Measured properties

| composition | unit cell volume [Å³], experimental |
|---|---|
| VCoSb (F-43m, 12 atoms per cell) | 195.4 |
| NbS2 (hexagonal, two-layer, P63/mmc, 6 atoms per cell) | 112.8 |
| K3AuSe2 (R-3c, hexagonal axes, Z = 6, diffraction) | 1242 |
| ZrNiSn (F-43m, Z = 4, high-resolution synchrotron powder diffraction) | 228.4 |
| NaZn13 (NaZn13 type (D2_3), Fm-3c, Z = 8) | 1843 |
| EuNi4B (P6/mmm, Z = 2, 298 K) | 149.7 |
| Ca3Si2H6O10 (Cc, Z = 4, diffraction) | 859.6 |
| AcOBr (PbFCl type, P4/nmm, Z = 2) | 136.6 |